Calculated properties

Crystal	Space group	System	Method	Mean atomic volume [Å³/atom]	measured
SrMg2Au2Al2	R-3m	-	r2SCAN	22.5	-
Ag3TiF7	Cm	-	r2SCAN	13.5	-
Zr2Mo3WO16	P1	+1% biaxial strain in the (001) plane	r2SCAN	13.2	-
V	Im-3m	-	PBEsol	13.0	volume = 13.86 Å³/atom (diffraction)